monoclinic AsFeP (P21/c, no. 14); r²SCAN; elastic modulus c11: 287 GPa; elastic modulus c12: 32.4 GPa; elastic modulus c13: 111 GPa; elastic modulus c22: 422 GPa; elastic modulus c23: 74.0 GPa; elastic modulus c33: 385 GPa
tetragonal silver aluminate (I-42d, no. 122); r²SCAN; in-plane (ab) electron effective mass: 0.37 mₑ; electron effective mass along c: 0.40 mₑ
trigonal MgSe14Si2Y6 (P3, no. 143); r²SCAN; E_form: -1.68 eV atom⁻¹
hexagonal Al5Co2 (P63/mmc, no. 194); r2SCAN0; E_form: -0.25 eV atom⁻¹ [expt.: formation enthalpy = -290 kJ/mol (experimental value quoted from de Boer et al.)]
triclinic AsS5Se (P1, no. 1); evGW0; theoretical band gap: 3.57 eV
amorphous As47Ge22Se31; r2SCAN+rVV10 (remark: a learned potential made the glass); mean Z*_As: 0.18 e; mean Z*_Ge: 1.99 e; mean Z*_Se: -1.66 e
La2Au4ZnSi3 (P-4m2); r²SCAN; wavelength at the reflectance minimum: 740 nm; reflectivity at the dip: 45 %
tetragonal GaNbV2 (P4/mmm, no. 123); r²SCAN; ε_2^inter(0.5 eV): 32; ε_2^inter(0.75 eV): 27; ε_2^inter(1 eV): 37; ε_2^inter(1.25 eV): 37; ε_2^inter(1.5 eV): 40; ε_2^inter(2 eV): 29
rhombohedral Co3CrSc2 (R-3m, no. 166); SevenNet-l3i5 (machine-learned potential); VRH shear modulus G: 36.10 GPa; Young's modulus (Voigt–Reuss–Hill average): 99.54 GPa; second-order elastic constant C11: 193.6 GPa; second-order elastic constant C12: 106.1 GPa; second-order elastic constant C13: 99.97 GPa; second-order elastic constant C33: 233.2 GPa
tetragonal AlTa2Zn (I4/mmm, no. 139); SevenNet-l3i5 (machine-learned potential); lowest zone-center optical phonon frequency (negative if imaginary): 96.33 cm^-1
monoclinic CsNa2Cl3·2H2O (C2/c, no. 15); r²SCAN; elastic modulus c11: 39.2 GPa; elastic modulus c12: 16.3 GPa; elastic modulus c13: 17.3 GPa; elastic modulus c22: 33.8 GPa; elastic modulus c23: 13.0 GPa; elastic modulus c33: 30.4 GPa
orthorhombic strontium bismuth tantalate (Aea2, no. 41); r²SCAN; d_NN(Ta–O): 1.89 Å; d_NN(Bi–O): 2.16 Å; d_NN(Sr–O): 2.66 Å
monolayer HfSe2 in contact with Y(0001); r2SCAN+rVV10 (remark: the sheet didn't stay whole); work of adhesion W_adh for rigid separation: 2.39 J m-2; interlayer spacing at the contact: 2.01 Å; work function Φ of the contact: 3.24 eV; change in vacuum level upon adsorption of the 2D material: 1.46 eV
tetragonal AlPd8 (I4/mmm, no. 139); r²SCAN; K_0: 185 GPa
Ca4CuAl3 (Pmm2); r²SCAN; ε_2^inter(0.5 eV): 47; ε_2^inter(0.75 eV): 47; ε_2^inter(1 eV): 30; ε_2^inter(1.25 eV): 19; ε_2^inter(1.5 eV): 17; ε_2^inter(2 eV): 10
orthorhombic F6FeNa2Zn (Amm2, no. 38), superlattice, 2/2 stacking; r²SCAN (remark: doubtful: it includes the strain energy of another functional's geometry); E_form: -2.66 eV atom⁻¹
orthorhombic Ge3Pd2Y3 (Cmcm, no. 63); r²SCAN; ħω_p: 2.65 eV; root-mean-square Fermi velocity: 4.45 ×10⁵ m/s; resistivity–mean free path product (ρλ): 33.6 ×10⁻¹⁶ Ω m²; plasma frequency along the direction where it is lowest: 1.67 eV; largest principal plasma frequency: 3.26 eV; resistivity scaling figure of merit ρλ for the best axis: 24.9 ×10⁻¹⁶ Ω m²
V2Pt2Se5Te3 (P3m1); rVV10 (remark: doubtful: the average over energy may be far from the value at the Fermi level itself, and can even change the other way); near-Fermi-level density of states (DOS, window half-width ≈ 0.4 eV): 0.588 states/eV per atom
triclinic C5H6N10O (P-1, no. 2); r2SCAN with spin–orbit coupling; spin splitting of the valence band: 0.00 meV; α (VB spin splitting): 0.00 eV Å; SOC-induced conduction-band spin splitting: 0.00 meV; spin-splitting parameter α of the conduction band: 0.00 eV Å
Pd3AuSn2Sb6 (R-3); MACE-MPA-0 (machine-learned potential); second-order elastic constant C44: 19.39 GPa; ν (Hill average): 0.383; longitudinal acoustic velocity (polycrystalline average): 3.393 km/s; aggregate shear-wave velocity V_S: 1.479 km/s; θ_D from elastic constants: 171.7 K
MgGe2S2Se (Immm); r²SCAN; electron band mass: 0.19 mₑ
orthorhombic MgNiO9P2Ti (Pnma, no. 62); r2SCAN+U; electron band mass: 14.00 mₑ
P3121 Te(10-10) on R3m InGaZnO4(11-20); r2SCAN+rVV10 with HSE06 band edges; E_v(Te) - E_v(InGaZnO4): 2.15 eV; E_c(Te) - E_c(InGaZnO4): -0.422 eV
SrSiO3(10-1)/Tl2PtCl6(100) interface; r2SCAN+rVV10 with HSE06 band edges; E_v(SrSiO3) - E_v(Tl2PtCl6): -0.66 eV; E_c(SrSiO3) - E_c(Tl2PtCl6): 3.23 eV